Simulation summary

Compound  Symmetry  Case  Functional  Remark  Result  lab value
orthorhombic RePd₅  Cmmm  +2.4% biaxial strain in the (001) plane  r²SCAN  -  density of states N(E) averaged over approximately E_F ± 0.2 eV 0.863 states/eV per atom; energy difference ΔE with respect to the unstrained lattice 13.35 meV per atom; average of the two in-plane principal stresses (tension taken as positive) 5.630 GPa  -
orthorhombic Al₄NAs₃  Amm2  at 4 GPa  LDA  -  density of states N(E) averaged over approximately E_F ± 0.2 eV 0.124 states/eV per atom  -
orthorhombic Ti₂NbB₄(010) surface  Immm  8.1 Å film  r2SCAN+SOC  -  density of states N(E) averaged over approximately E_F ± 0.2 eV 0.472 states/eV per atom  -
orthorhombic VW₂Si₆  Immm  at 8 GPa  rev-vdW-DF2  -  density of states N(E) averaged over approximately E_F ± 0.2 eV 0.293 states/eV per atom  -
trigonal PbSi₃  P3m1  -  GGA-PBEsol  -  density of states N(E) averaged over approximately E_F ± 0.2 eV 0.204 states/eV per atom; mean Fermi speed 4.061 10⁵ m/s  -
tetragonal ZrHg₂Sb  I4̄m2  -0.8% biaxial strain in the (001) plane  LDA  -  density of states N(E) averaged over approximately E_F ± 0.2 eV 0.484 states/eV per atom; mean Fermi speed 4.542 10⁵ m/s; energy difference ΔE with respect to the unstrained lattice 1.286 meV per atom; average of the two in-plane principal stresses (tension taken as positive) -1.449 GPa  -
hexagonal titanium(IV) telluride  P6₃mc  -  r2SCAN+D3(BJ)  -  density of states N(E) averaged over approximately E_F ± 0.2 eV 0.436 states/eV per atom  -
orthorhombic chromium monoboride  -  +4.5% shear strain between [001] and [010]  MS-PBEl  -  density of states N(E) averaged over approximately E_F ± 0.2 eV 0.598 states/eV per atom; mean Fermi speed 3.625 10⁵ m/s; energy difference ΔE with respect to the unstrained lattice 11.91 meV per atom; τ 10.26 GPa  -
rhombohedral CoAg₂Al₂  R3m  -  LDA  -  density of states N(E) averaged over approximately E_F ± 0.2 eV 0.652 states/eV per atom; degree of spin polarisation around E_F -41.86 %; maximum local spin moment 1.273 μ_B  -
CrCu8  I4/mmm  -  GGA-PBEsol  -  density of states N(E) averaged over approximately E_F ± 0.2 eV 0.412 states/eV per atom; degree of spin polarisation around E_F 0.86 %; G_VRH 56.37 GPa; E_Hill 151.2 GPa; elastic tensor component C11 258.8 GPa; elastic tensor component C12 77.44 GPa  -
C54-titanium disilicide  -  -  optB88-vdW  -  density of states N(E) averaged over approximately E_F ± 0.2 eV 0.373 states/eV per atom  -
L10 NiPt  P4/mmm  +2.4% biaxial strain in the (100) plane  GGA-PBEsol  -  density of states N(E) averaged over approximately E_F ± 0.2 eV 1.551 states/eV per atom; mean Fermi speed 3.093 10⁵ m/s; degree of spin polarisation around E_F -50.22 %; maximum local spin moment 0.707 μ_B; energy difference ΔE with respect to the unstrained lattice 18.73 meV per atom; average of the two in-plane principal stresses (tension taken as positive) 9.508 GPa  unstrained Ni0.5Pt0.5 (alloy, Fm-3m): ordered moment = 0.28 μB (for Ni, magnetic diffuse neutron scattering)
HgZn3S3Te  R3m  on the lattice of PbZn3S3Te  GGA-PBEsol  -  density of states N(E) averaged over approximately E_F ± 0.2 eV 0.270 states/eV per atom  -
LaNb2Al4  I4/mmm  -  HSE  -  density of states N(E) averaged over approximately E_F ± 0.2 eV 0.620 states/eV per atom; G_VRH 71.97 GPa; E_Hill 177.7 GPa; elastic tensor component C11 204.5 GPa; elastic tensor component C12 82.93 GPa; elastic tensor component C13 58.65 GPa  -
tetragonal Pt₃Cu₄(100) surface  I4/mmm  5.5 Å film  r2SCAN+SOC  -  density of states N(E) averaged over approximately E_F ± 0.2 eV 0.734 states/eV per atom  -
orthorhombic Hf₂Zn₂Ga(110) surface  Cmmm  8.0 Å film  LDA  -  density of states N(E) averaged over approximately E_F ± 0.2 eV 0.869 states/eV per atom  -
AuNiSn4  I-4m2  -  WC  -  density of states N(E) averaged over approximately E_F ± 0.2 eV 0.501 states/eV per atom  -
TaNb2Au6  R-3m  at 8 GPa  optB88-vdW  -  density of states N(E) averaged over approximately E_F ± 0.2 eV 0.300 states/eV per atom  -
ZnY2Pd3  P4/mmm  +2% biaxial strain in the (001) plane, other dimensions held  GGA-PBEsol  doubtful: the k-mesh, or the interpolation on it, may be too coarse  density of states N(E) averaged over approximately E_F ± 0.2 eV 0.506 states/eV per atom; energy difference ΔE with respect to the unstrained lattice 10.26 meV per atom; average of the two in-plane principal stresses (tension taken as positive) 4.452 GPa  -
tetragonal In₃SbSe₂  I4/mmm  +1.6% uniaxial strain along [110]  GGA-PBEsol  -  density of states N(E) averaged over approximately E_F ± 0.2 eV 0.330 states/eV per atom; energy difference ΔE with respect to the unstrained lattice 1.677 meV per atom; axial stress under uniaxial loading (tensile positive) 1.306 GPa  -
FeNi2Ga  P4/mmm  -  GGA-PBEsol  -  density of states N(E) averaged over approximately E_F ± 0.2 eV 0.912 states/eV per atom; mean Fermi speed 1.929 10⁵ m/s; degree of spin polarisation around E_F -77.09 %; maximum local spin moment 2.399 μ_B; MAE (positive for easy axis) 0.083 meV per atom; K_u 1.175 MJ/m³  -
tetragonal tungsten diphosphide  I4/mcm  -  r²SCAN  -  density of states N(E) averaged over approximately E_F ± 0.2 eV 0.527 states/eV per atom  -
trigonal V₂MoO₆  P3̄1m  +3.6% biaxial strain in the (0001) plane  TM  -  density of states N(E) averaged over approximately E_F ± 0.2 eV 0.345 states/eV per atom; degree of spin polarisation around E_F 99.09 %; maximum local spin moment 1.437 μ_B  -
orthorhombic TiW₂Co  Imm2  -  HSE  -  density of states N(E) averaged over approximately E_F ± 0.2 eV 0.453 states/eV per atom; degree of spin polarisation around E_F 7.64 %; maximum local spin moment 1.943 μ_B  -
orthorhombic Ta₂Ru₃Al  Cmmm  -  GGA-PBEsol  -  density of states N(E) averaged over approximately E_F ± 0.2 eV 0.632 states/eV per atom; G_VRH 99.65 GPa; E_Hill 265.0 GPa; Drude ħω_p (rms average over x, y and z) 3.863 eV; ρ_0λ averaged over transport directions 13.22 10⁻¹⁶ Ω m²; Poisson's ratio ν_H in the Hill approximation 0.330  -
monoclinic Au₂Br₃Cl  Pm  at 4 GPa  HISS  doubtful: the run may have ended in a false, metastable or unconverged electronic or spin state  density of states N(E) averaged over approximately E_F ± 0.2 eV 0.506 states/eV per atom  -
orthorhombic TaHfMo₂P₄  Amm2  on the lattice of TaNbMo2P4  GGA-PBEsol  -  density of states N(E) averaged over approximately E_F ± 0.2 eV 0.289 states/eV per atom  -
Ag2Cu3  R-3m  -  AM05+SOC  -  density of states N(E) averaged over approximately E_F ± 0.2 eV 0.281 states/eV per atom  -
tetragonal SrAu₂Ga₂  P4/nmm  at 4 GPa  r²SCAN  -  density of states N(E) averaged over approximately E_F ± 0.2 eV 0.406 states/eV per atom  -
trigonal Cr₂VWN₄  P3m1  -  r²SCAN  doubtful: the average over energy may be far from the value at the Fermi level itself, and can even change the other way  density of states N(E) averaged over approximately E_F ± 0.2 eV 0.451 states/eV per atom  -
tetragonal CrNi₄  I4/m  -  HSE  -  density of states N(E) averaged over approximately E_F ± 0.2 eV 0.645 states/eV per atom; G_VRH 91.43 GPa; E_Hill 243.5 GPa; elastic tensor component C11 334.6 GPa; elastic tensor component C12 161.5 GPa; elastic tensor component C13 216.7 GPa  -
tetragonal BaAuIn₃  I4mm  +2% biaxial strain in the (110) plane, other dimensions held  MS2  -  density of states N(E) averaged over approximately E_F ± 0.2 eV 0.411 states/eV per atom  -